formula	unit-cell volume (measured) [Å³]
Mo5As4 (I4/m, Z = 2, powder, X-ray diffraction)	302.3
BaBi2Ta2O9 (Aurivillius, m = 2, I4/mmm, Z = 2, 298 K, powder diffraction refinement)	394.5
CdCu2GeS4 (Pmn21, 16 atoms per cell, diffraction)	317.6
NaMo6Br13 (P-1, Z = 2, diffraction)	1098
Hg(CN)2 (I-42d, 40 atoms per cell, single crystal)	835.8
HgBa2CuO4 (P4/mmm, 8 atoms per cell)	143.8
FeCO3 (rhombohedral siderite I (calcite type), R-3c, hexagonal axes, Z = 6, powder, 300 K, hexagonal setting, synchrotron X-ray diffraction)	292.9
Eu3AuO6 (P-1, 10 atoms per cell, diffraction)	143
CoBi2SO7 (Pbca, 88 atoms per cell, 293 K, diffraction)	1216
NdB6 (Pm-3m, 7 atoms per cell)	70.34
MnH8C4NCl3 (Cmc21, 68 atoms per cell, 273 K, diffraction)	832.5
H12PtC6S3I2 (P212121, 96 atoms per cell, 296 K, diffraction)	1235
Gd3Ag4Ge4 (orthorhombic, Immm, 22 atoms per cell, single crystal, single-crystal structure determination)	444.6
PrMgPt (P-62m, Z = 3, diffraction)	202.3
P4Pb3O13 (P-1, Z = 2, diffraction)	552.4
K2SO4 (Pnma, Z = 4, 50 K, diffraction)	424.8